Calculated properties

| formula | symmetry | case | measured | method | lattice thermal conductivity κL in the c direction at room temperature from the phonon BTE with the r2SCAN functional [W/(m·K)] |
|---|---|---|---|---|---|
| strontium lanthanum oxide Sr2La2O5 | C2/c, No. 15 | temperature: 300 | - | r²SCAN | 1.86 |
| PbWO4-III | - | temperature: 300 | - | r²SCAN | 0.79 |
| magnesium niobium tungsten oxide Mg4Nb2WO12 | R-3, No. 148 | temperature: 300 | - | r²SCAN | 5.71 |
| Ga3SiCN3 | P3m1, No. 156 | temperature: 300 | - | r²SCAN | 119.77 |
| zinc tin phosphide ZnSnP2 | P-4m2, No. 115 | temperature: 300, grain: 20 | ZnSnP2 (I-42d): thermal conductivity = 4.2 W/(m K) (polycrystal, 300 K, flash thermal diffusivity) | r²SCAN | 44.86 |